Simulation summary

SrMgGe2O6 (space group C2/c) by r²SCAN => gravimetric heat capacity at constant volume (298 K) 0.524 J/g·K
tetragonal AgAl$_{3}$As$_{2}$Te$_{2}$ (space group P$\bar{4}$m2), As on the Al site, 2f site at (0.5, 0.5, 0.28) by r²SCAN+rVV10 with HSE06 band edges (remark: further charges may be stable) => (0/2−) level relative to the valence band maximum 1.19 eV, (0/2−) level's depth below the conduction band minimum 0.34 eV
wurtzite AlN, Li atom occupying an Al lattice site next to a Ca atom occupying an Al lattice site by r²SCAN (remark: the host may rearrange around Ca_Al–Li_Al(+2); the host may rearrange around Ca_Al–Li_Al(+1)) => (2+/+) level relative to the valence band maximum -0.35 eV
cubic germanium(111) covered by rhombohedral RbLuO$_{2}$(0001) by r²SCAN+rVV10 with HSE06 band edges => ΔE$_{v}$ (film relative to the substrate) -1.05 eV, ΔE$_{c}$ (film relative to the substrate) 3.45 eV
trigonal Mo$_{2}$Nb$_{4}$Ta$_{3}$ (space group P$\bar{3}$m1) by r²SCAN => E$_{f}$ -0.04 eV atom⁻¹
tetragonal AgIn$_{4}$Ni (space group P4/mbm), superlattice with 2/2 periodicity by GGA-PBEsol => cell volume per atom 19.8 Å^3/atom
monoclinic B$_{2}$O$_{4}$Sr (space group P2$_{1}$/c) by r²SCAN => square root of the per-axis mean-square displacement (MSD) of Sr at 298 K 0.078 Å, square root of the per-axis mean-square displacement (MSD) of B at 298 K 0.066 Å, square root of the per-axis mean-square displacement (MSD) of O at 298 K 0.071 Å
tetragonal Rh$_{3}$RuTi$_{4}$ (space group P4/mmm) by r²SCAN => bare intraband plasma frequency ħω_p 5.07 eV, smallest principal Drude plasma energy ħω_p 4.04 eV, lowest plasmon frequency 10.85 eV, opaque-surface solar absorptance α$_{sol}$ 44 %, VLT (10 nm film) 24 %, width of the hyperbolic region 0.00 eV
orthorhombic CoNiRuTa (space group Pmmm) by r²SCAN => B$_{0}$ 238 GPa
rhombohedral Bi$_{2}$MgTe$_{4}$ (space group R$\bar{3}$m) by r²SCAN+rVV10 shifted to the HSE06 gap => index of refraction at 589 nm for light polarized perpendicular to the c-axis 6.37, refractive index at 589 nm for light polarized along c 6.38
orthorhombic BFeTb (space group Pnma) by r²SCAN => E$_{f}$ -0.19 eV atom⁻¹
orthorhombic O$_{2}$PdRb$_{2}$ (space group Cmc2$_{1}$), (010)-oriented surface, 11.2 Å slab by r²SCAN+D3(BJ) => surface electron affinity (EA) 1.31 eV
monoclinic BaO$_{6}$PV (space group P2$_{1}$/c) by r²SCAN => average Bader charge of Ba 1.72 e, average Bader charge of V 2.32 e, average Bader charge of P 3.86 e, average Bader charge of O -1.32 e
rhombohedral PbSSeSn (space group R$\bar{3}$m), (10$\bar{1}$0)-oriented surface, 6.0 Å slab by GGA-PBEsol => surface IP 4.74 eV
monoclinic AgMoO$_{4}$Rb (space group P2$_{1}$/m) by r²SCAN => minimum molybdenum–oxygen bond distance d$_{min}$ 1.77 Å, minimum silver–oxygen bond distance d$_{min}$ 2.25 Å, minimum rubidium–oxygen bond distance d$_{min}$ 2.87 Å
ErNiSn (space group Pnma) by r²SCAN => cell volume per atom 19.7 Å^3/atom; vs lab value: volume = 19.88 Å³/atom (diffraction)